crystal & space group & functional & result & experimental value \\
\hline
Pt3Mg2In & P4/mmm & DFT-HSE06 & computed E$_{gap}$ 0.00 eV & - \\
copper(II) sulfide & R$\bar{3}$m & r2SCAN, from the Fermi surface & mean free-carrier plasma frequency ω$_{pl}$ 4.07 eV & CuS (P63/mmc): plasma energy 4.5 eV (nanostructure, Drude fit) \\
Ca$_3$Cu$_3$Si & C2/m & DFT-r2SCAN & first-neighbor distance r(Cu–Si) 2.36 Å; nearest-neighbour Cu–Cu distance 2.44 Å; first-neighbor distance r(Ca–Cu) 2.92 Å & - \\
Ag$_4$Te$_2$SeS$_5$ & Amm2 & r2SCAN+rVV10 & average Bader volume per Ag atom 21.0 Å3; average Bader volume per Te atom 25.4 Å3; average Bader volume per Se atom 24.6 Å3; average Bader volume per S atom 26.5 Å3 & - \\